DFT results

[r2SCAN] LiBi2InO6 in R3, No. 146: n-type DOS effective mass = 3.3 m0, effective conduction band density of states (300 K) = 1.5e+20 per cm³, spacing of the two lowest CBs = 2.73 eV, effective mass of a hole (m*h) = 2.7 m0, effective hole mass for density of states calculations = 9.5 m0, valence band effective density of states Nv at 300 K = 7.3e+20 per cm³
[GW (G0W0 from r²SCAN)] chalcopyrite silver aluminum sulfide: calculated band gap Eg = 3.4 eV; vs experiment: band gap = 3.13 eV (single crystal, room-temperature gap)